Computed values

| Crystal | Symmetry | Functional | Remark | Result | experiment |
|---|---|---|---|---|---|
| F5 N1 Sr4 | Immm, orthorhombic | DFT-HSE06 | - | theoretical least direct gap 2.83 eV; theoretical band gap with spin-orbit coupling 2.73 eV | - |
| K4 S4 Ti1 | P42/nmc, tetragonal | DFT-HSE06 | - | theoretical least direct gap 3.74 eV; theoretical band gap with spin-orbit coupling 3.74 eV | - |
| Ce2AcUS8 | Pmmm | DFT-HSE06 | - | theoretical least direct gap 1.36 eV | - |
| Zn2Te3O8 | C2/c | DFT-HSE06 | - | theoretical least direct gap 4.78 eV | - |
| Co1 O4 Pd1 Rb2 | Amm2, orthorhombic | DFT-HSE06 | - | theoretical least direct gap 2.33 eV | - |
| ErFeO3 orthoferrite | - | DFT-HSE06 | 4f levels left out | theoretical least direct gap 3.66 eV | ErFeO3 (Pnma): band gap = 2.1 eV (nanostructure) |
| Ce1 Cs1 S3 | C2/m, monoclinic | DFT-HSE06 | - | theoretical least direct gap 1.36 eV; theoretical band gap with spin-orbit coupling 1.20 eV | - |
| Ag1 Cl8 K2 Pu1 | P2/m, monoclinic | DFT-HSE06 | - | theoretical least direct gap 1.56 eV | - |
| O1 Pt2 S1 | P-4m2, tetragonal | HSEsol | - | theoretical least direct gap 1.48 eV; theoretical band gap with spin-orbit coupling 1.02 eV; density 12.14 g/cm³; energy above competing phases 75 meV/atom | - |
| RbAl(SO4)2 | P-3m1 | DFT-HSE06 | - | theoretical least direct gap 7.68 eV; theoretical band gap with spin-orbit coupling 7.67 eV | - |
| Rb1 Se3 Y1 Zn1 | Cmcm, orthorhombic | DFT-HSE06 | - | theoretical least direct gap 3.08 eV; theoretical band gap with spin-orbit coupling 2.96 eV | - |
| Ag1 Ga5 Te8 | P-42m, tetragonal | DFT-HSE06 | - | theoretical least direct gap 1.08 eV; theoretical band gap with spin-orbit coupling 0.83 eV; theoretical least direct gap with spin-orbit coupling 0.89 eV | - |